Computed values

Formula; Space group; Functional; Reuss bulk modulus at 300 K by PBEsol [GPa]; experiment
HgInSbTe; Pmm2, #25; PBEsol, Reuss's bound at 300 K; 39.3; -
K3W4O12; P4/mmm; PBEsol, Reuss's bound at 300 K; 217; -
Tb2GeTe; R-3m; PBEsol, Reuss's bound at 300 K; 64.5; -
TaPdPt2; I4/mmm; PBEsol, Reuss's bound at 300 K; 269.5; -
ThRhSi₃; I4mm, #107; PBEsol, Reuss's bound at 300 K; 141.1; -
CeCoGe₂; Cmcm, #63; PBEsol, Reuss's bound at 300 K; 111; -
TbTl₉; Cmmm, #65; PBEsol, Reuss's bound at 300 K; 35; -
La₃Y; Pm-3m, #221; PBEsol, Reuss's bound at 300 K; 30.3; -
ZnSn(BO₃)₂; R-3, #148; PBEsol, Reuss's bound at 300 K; 147; -
NdAlSi; I41md; PBEsol, Reuss's bound at 300 K; 86; -
ZnAl7; Fm-3m; PBEsol, Reuss's bound at 300 K; 74; -
Li₂Si₂O₅; P2/c, #13; PBEsol, Reuss's bound at 300 K; 66; -
Ho2CoGe6; Amm2; PBEsol, Reuss's bound at 300 K; 90.4; -
CaB2C6; P6/mmm; PBEsol, Reuss's bound at 300 K; 95.3; -
Zr3Nb6Ge2C7; P-3m1; PBEsol, Reuss's bound at 300 K; 228.4; -
Lu₃ThSn₂C₂; P3m1, #156; PBEsol, Reuss's bound at 300 K; 85.6; -
CaMg₉O₁₀; Pmmm, #47; PBEsol, Reuss's bound at 300 K; 142; -
Li₃TbTl₄; Im-3m, #229; PBEsol, Reuss's bound at 300 K; 37.7; -
BaAu₄Cd₂; Pnnm, #58; PBEsol, Reuss's bound at 300 K; 78.2; -
Y₃Ir; Pnma, #62; PBEsol, Reuss's bound at 300 K; 62.6; -
NbBe₂B₂; I4/mmm, #139; PBEsol, Reuss's bound at 300 K; 212; -
NbSiAs; P4/nmm, #129; PBEsol, Reuss's bound at 300 K; 160; -
SrMoO4; P-4; PBEsol, Reuss's bound at 300 K; 60; SrMoO4 (scheelite, I41/a): bulk modulus 71 GPa (powder, 300 K, high-pressure x-ray diffraction)
Mo₆Be₂C₇; R3m, #160; PBEsol, Reuss's bound at 300 K; 330.6; -